## hexagonal tungsten carbide, at 5 GPa
LDA results
mean atomic volume: 10.1 A^3/atom
measured: WC (P-6m2) at ambient pressure: volume 10.32 Å³/atom (diffraction)

## BaIn2Pb2 in I4/mmm
r2SCAN results
mean atomic volume: 33.3 A^3/atom

## ZnAg2Zr in No. 225
LDA results
mean atomic volume: 16.6 A^3/atom

## Mg2Rh3Si in R-3m
r2SCAN results
mean atomic volume: 15.2 A^3/atom

## WV in No. 221
PET-OMAD-S (machine-learned potential) results
mean atomic volume: 14.2 A^3/atom

## MnMoN2 in P63/mmc
r2SCAN results
mean atomic volume: 10.0 A^3/atom

## CeThN2BrCl in P4mm
r2SCAN results
mean atomic volume: 20.0 A^3/atom

## BaNa3IO6 in No. 5
r2SCAN results
mean atomic volume: 16.5 A^3/atom